Values from experiment

| composition | conventional cell volume [Å³], experimental |
|---|---|
| Mo3Si (Pm-3n, 8 atoms per cell) | 116.9 |
| CuAl2 (C16, I4/mcm, Z = 4) | 178.6 |
| Ba2ZnN2 (I4/mmm, Z = 2, diffraction) | 225.1 |
| PbI2 (CdI2 type, P-3m1, Z = 1, 298 K) | 125.4 |
| C8H9BrN2O (P21, 42 atoms per cell, 296 K, diffraction) | 441.9 |
| Ar (hcp, P63/mmc, 2 atoms per cell, below -189.40 C) | 75.19 |
| PrFe2Ge2 (I4/mmm, Z = 2, diffraction) | 173.3 |
| Th3Sb4 (Th3P4 type, I-43d, 28 atoms per cell) | 822.7 |
| Li2ZnSi (P63/mmc, 8 atoms per cell, X-ray diffraction) | 128.4 |
| BaIr2P2 (ThCr2Si2-type tetragonal, I4/mmm, Z = 2, ceramic, 300 K, powder XRD) | 195.8 |
| LaPb3 (Pm-3m, Z = 1, diffraction) | 117.9 |
| CsBrO3 (hexagonal, R3m, hexagonal axes, Z = 3) | 301.7 |